First-principles data

With r²SCAN+rVV10 shifted to the HSE06 gap, we obtain for Au2InSbSe4 in P1 a calculated energy difference ΔE (absorption onset minus band gap) of 0.58 eV, a direct absorption edge (α = 10 μm⁻¹) of 2.17 eV, a direct absorption coefficient at 589 nm of 7.6 per μm and an ideal solar cell efficiency η (thickness L = 0.5 μm, direct absorption) of 17.0 %.

Calculations on Mg5ZnTe6 in P-31m (+2% axial strain in the [0001] direction) with PBEsol+D3(BJ) yield a softest optical mode frequency at q = 0 (negative if unstable) of 53.44 cm-1.

With r²SCAN+rVV10, we obtain for CaGeS2 in P21/m a mean net atomic charge of Ca from Bader analysis of 1.50 e, a mean net atomic charge of Ge from Bader analysis of 0.88 e and a mean net atomic charge of S from Bader analysis of -1.19 e.

Calculations on D03 Fe3Ga in Fm-3m with PBEsol+DMFT yield a largest lasting magnetic moment of any d shell in the paramagnetic regime of 2.263 Bohr magnetons and a maximum instantaneous local moment of a d shell of 2.568 Bohr magnetons.

Calculations on a Sb dopant on a Te site in Ge(TeO3)2 in P21/c (at the allowed chemical potentials that minimize its formation energy) with r²SCAN with HSE06 band edges (remark: further charges may be stable) yield a formation energy (charge +1, Fermi level at VBM) of 1.04 eV, a formation energy (charge 0, Fermi level at VBM) of 1.63 eV and a formation energy (charge -1, Fermi level at VBM) of 3.74 eV.

Calculations on Ti4CoRh3 in P4/mmm with DFT (r2SCAN) yield a real part ε1 of the complex permittivity for 633 nm light of 2.7 and an ε″(633 nm) of 16.

With DFT (r2SCAN), we obtain for Nb8Co2RhSb4 in I-42m a magnetization M of 0.00 μB/atom.

Calculations on MgIn2S4 in Fd-3m with r²SCAN shifted to the HSE06 gap yield a long-wavelength refractive index of 2.37, a high-frequency dielectric constant of 5.59, a real refractive index (589 nm) of 2.48, a direct absorption edge (α = 1 μm⁻¹) of 3.49 eV, a calculated energy difference ΔE (absorption onset minus band gap) of 0.74 eV and a direct absorption edge (α = 10 μm⁻¹) of 4.17 eV.

With SevenNet-0 (machine-learned potential), we obtain for BaSbH in P1 a mean atomic volume of 29.6 Å3/atom.

With DFT (r2SCAN), we obtain for Al2O3 in C2/m a mean atomic volume of 9.2 Å3/atom. When Al2O3 (R-3c) is measured, the volume is 8.47 Å³/atom (300 K, diffraction).

Calculations on Cu2CoTeO6 in C2/c with r²SCAN+U yield a magnitude of the spin contribution to the copper magnetic moment in the presence of SOC of 0.61 Bohr magnetons, a magnitude of the spin contribution to the cobalt magnetic moment in the presence of SOC of 2.48 Bohr magnetons and a total spin magnetic moment with spin-orbit coupling of 1.01 μB per formula unit.

Calculations on Ba2La3Si7 in P-62m with DFT (r2SCAN) yield a Si 3p orbital occupancy per atom of 3.0 and an occupied Si 3p band centre relative to EF of -3.03 eV.

With r²SCAN+rVV10 and r²SCAN, we obtain for KAsSe2 in Cc a maximum squared thickness-shear coupling factor of 1.5 %, a highest e31,f under substrate clamping of 0.21 C/m² and a maximum piezoelectric energy-harvesting figure of merit (FOM) of 0.53 GPa.

With r²SCAN+U, we obtain for SrMgMn(PO4)2 in P-1 a B/G of 2.43, a longitudinal sound velocity of 5.78 km s⁻¹, a transverse sound velocity of 2.98 km s⁻¹, a Debye sound velocity vD of 3.33 km s⁻¹, a Debye temperature TD of 432 K and an amorphous limit of the lattice thermal conductivity of 1.2 W/m·K.

Calculations on ScCr(BO3)2 in R-3 with r²SCAN+U and HSE06 yield a total (electronic + ionic) dielectric constant of 10.3.

With DFT (r2SCAN), we obtain for SrCuScSe2S in Cmcm (temp. 300 K) a percentage ratio of third-order to harmonic forces under classical thermal sampling of 20, a percentage share of four-phonon interactions in the scattering of heat-conducting phonons of 10 and a percentage contribution of tunneling to thermal conductivity of 6.